First-principles data

r²SCAN run on Ca3HfNb3N8 in R-3m finished: interband ε2 (3 eV) = 9.9, interband ε2 (5 eV) = 4.6
PBEsol+D3 run on C23H11F5Se2S2 in P-1 finished: mean electron mass = 3.49 m_e
r²SCAN+rVV10 run on CrAsSe₄ in C2/m, for T = 300 K (remark: metallic, and in good metals electrons carry most of the heat; the lattice part leaves out scattering by electrons, so may be too high) finished: lattice thermal conductivity = 6.1 W/(m K), isotopically pure lattice thermal conductivity = 6.2 W/(m K), lattice thermal conductivity in 100 nm grains = 4.4 W/(m K), lattice thermal diffusivity = 3.4 mm²/s, isochoric heat capacity = 1.80 MJ/(m³ K), heat capacity weighted anharmonic linewidth percent of frequency = 1.2
r²SCAN run on CrB-type vanadium monoboride finished: lowest optical phonon at the zone centre (negative if imaginary) = 283.5 cm⁻¹
r²SCAN run on IrCo₃Ti₄ in R3̄m finished: mean Bader basin volume (Ti) = 9.6 Å³, mean Bader basin volume (Co) = 16.1 Å³, mean Bader basin volume (Ir) = 23.6 Å³
r²SCAN run on Nd₄GeO₈ in Pnma finished: volume = 15 Å³/atom; vs experimental value: Nd4GeO8 (Pmc21): volume 14.76 Å³/atom (diffraction)
r²SCAN+rVV10 run on ThBa₂S₆ in P4₂/nmc finished: vibrational free energy (50 K) = 31 meV/atom, vibrational free energy (100 K) = 27 meV/atom, vibrational free energy (200 K) = 5 meV/atom, vibrational free energy (298 K) = -26 meV/atom, vibrational free energy (600 K) = -166 meV/atom, vibrational free energy (1000 K) = -411 meV/atom
r²SCAN with HSE06's shift run on amorphous Zn67Sn19Ga14 oxide (remark: a learned potential made the glass) finished: refractive index at 633 nm = 2.040
HSE06 run on I-Cu2WS4 in I-42m, W vacancy finished: transition level above valence band (0/-1) = 2.02 eV, transition level below conduction band (0/-1) = 0.31 eV, transition level above valence band (-1/-2) = 2.28 eV, transition level below conduction band (-1/-2) = 0.05 eV
r²SCAN run on Pt₂MgSi₂ in C2/m finished: energy of formation = -0.7 eV/atom
r²SCAN run on GaZnLaSr in F4̄3m finished: states at the Fermi level per eV per atom of its element (Sr 4d) = 0.47, states at the Fermi level per eV per atom of its element (La 5d) = 0.66, states at the Fermi level per eV per atom of its element (La 4f) = 0.12, states at the Fermi level per eV per atom of its element (Zn 3d) = 0.005, states at the Fermi level per eV per atom of its element (Ga 4s) = 0.031, states at the Fermi level per eV per atom of its element (Ga 4p) = 0.26
r²SCAN run on PtRh₂Mg in Imma finished: unscreened plasma energy of free electrons = 6.40 eV, least unscreened plasma energy over polarisations = 5.53 eV, lowest plasmon = 21.09 eV, plasmonic quality −ε1/ε2 at 633 nm = 1.1, sunlight absorbed by an opaque piece = 23 %, daylight through a 10 nm film = 24 %